{"formula": "6H-zinc sulfide", "xc": "Stillinger-Weber (force field)", "volume [Å³ per atom]": 20, "experiment": "ZnS (16-layer polytype, P63mc): volume 19.78 Å³/atom (diffraction)"}
{"formula": "beta-diniobium nitride", "xc": "DFT-r2SCAN", "volume [Å³ per atom]": 13}
{"formula": "zinc-blende cadmium sulfide", "sg": "F4̄3m, No. 216", "xc": "DFT-r2SCAN", "volume [Å³ per atom]": 25, "experiment": "volume 24.81 Å³/atom (diffraction)"}
{"formula": "GaAl4As5", "sg": "I-4m2", "xc": "GFN1-xTB (tight binding)", "volume [Å³ per atom]": 22}